Simulation summary

Q: What does PET-OMat-S+D3(BJ) (machine-learned potential) give for beta-trilithium antimonide (uniaxial strain ε = +0.8% along [110])?
A: The cell volume per atom is 16.1 Å³ per atom.
Experiment gives unstrained Li3Sb (Fm-3m) a volume of 17.75 Å³/atom (diffraction).

Q: What does HSE06 give for Nb3Ra2KO10 (Cmc21)?
A: The cell volume per atom is 15.8 Å³ per atom.

Q: What does r2SCAN give for SnTiF6 (Fm-3m)?
A: The cell volume per atom is 19.3 Å³ per atom.

Task: estimate the r2SCAN+rVV10 result for ZnCePN (R-3m).
Answer: cell volume per atom 17.0 Å³ per atom

Task: estimate the PBEsol result for calcite calcium carbonate (R-3c) (pressure: 20 GPa).
Answer: cell volume per atom 10.1 Å³ per atom
In the lab, CaCO3 (R-3c) at ambient pressure shows a volume of 12.25 Å³/atom (diffraction).

Task: estimate the r2SCAN result for CuRuWTi (P4mm).
Answer: cell volume per atom 14.3 Å³ per atom

Q: What does r2SCAN give for Cs2Sr2W3O12 (C2)?
A: The cell volume per atom is 19.9 Å³ per atom.

Task: estimate the HSE06 result for Mo2TiMgO6 (Imm2).
Answer: cell volume per atom 11.3 Å³ per atom